Computed values

r²SCAN gives CaSn$_2$Se$_3$ in No. 71 a cell volume per atom of 27 Å³ per atom.

In the lab, TiH2 (Fm-3m) shows a volume of 7.25 Å³/atom (diffraction). revPBE predicts that delta-TiH2 in Fm-3m has a cell volume per atom of 7 Å³ per atom.

r²SCAN predicts that SrNi2In9 in P6/mmm has a cell volume per atom of 24 Å³ per atom.

r²SCAN predicts that ordered Ba$_{0.625}$Sr$_{0.25}$Ca$_{0.125}$ in No. 26 has a cell volume per atom of 61 Å³ per atom.

r²SCAN+rVV10 predicts that PuSbCl$_6$ in No. 148 has a cell volume per atom of 28 Å³ per atom.

In the lab, Ba3V4O13 (C2/c) shows a volume of 16.68 Å³/atom (diffraction). r²SCAN predicts that Ba$_3$V$_4$O$_{13}$ in No. 15 has a cell volume per atom of 17 Å³ per atom.

SevenNet-0+D3(BJ) (machine-learned potential) predicts that SnBr$_2$I$_2$ in No. 15 has a cell volume per atom of 40 Å³ per atom.

optB86b-vdW gives ZrSe2 in P-3c1 a cell volume per atom of 26 Å³ per atom.

GGA-PBEsol gives ordered In$_{0.4}$Al$_{0.6}$P$_{0.4}$Sb$_{0.6}$ in No. 160 (P = 2 GPa) a cell volume per atom of 27 Å³ per atom.

r²SCAN+rVV10 gives BiCu$_3$O$_4$ in No. 139 a cell volume per atom of 13 Å³ per atom.

Measurements on CuMoO4 (P-1) find a volume of 11.13 Å³/atom (diffraction). r²SCAN predicts that CuMoO4 in P21/c has a cell volume per atom of 13 Å³ per atom.

r²SCAN gives Mo20B11P in P422 (no spin) a cell volume per atom of 12 Å³ per atom.

r²SCAN+rVV10 gives Zr$_2$TaTe$_6$ in No. 12 a cell volume per atom of 30 Å³ per atom.

GGA-PBEsol gives HfZr$_2$VN$_4$ in No. 8 (+0.75% uniaxial deformation along [100]) a cell volume per atom of 11 Å³ per atom.

r²SCAN predicts that Ag$_2$MgCr$_2$O$_8$ in No. 38 has a cell volume per atom of 14 Å³ per atom.

r²SCAN+rVV10 predicts that HgNbS$_4$ in No. 2 has a cell volume per atom of 23 Å³ per atom.

r²SCAN gives K$_2$PbGeO$_4$ in No. 31 a cell volume per atom of 19 Å³ per atom.

When PdSe2 (Pbca) is measured, the volume is 21.20 Å³/atom (diffraction). optPBE-vdW predicts that PdSe2 in P63/mmc has a cell volume per atom of 22 Å³ per atom.

As measured, Bi2PdO4 (P4/ncc) has a volume of 15.68 Å³/atom (diffraction). GGA-PBEsol gives Bi2PdO4 in P4/ncc a cell volume per atom of 15 Å³ per atom.

As measured, WN (P-6m2) has a volume of 10.23 Å³/atom (diffraction). r²SCAN gives NbO-type WN a cell volume per atom of 11 Å³ per atom.

B3LYP+SOC predicts that CsAuC$_2$ in No. 123 has a cell volume per atom of 32 Å³ per atom.

GGA-PBEsol gives CaZn$_2$GaAl in No. 119 a cell volume per atom of 18 Å³ per atom.

GGA-PBEsol predicts that NaAgTe in No. 194 has a cell volume per atom of 26 Å³ per atom.

In experiments on KCuTe (P63/mmc), the volume is 28.57 Å³/atom (diffraction). r²SCAN+rVV10 gives KCuTe in No. 194 a cell volume per atom of 28 Å³ per atom.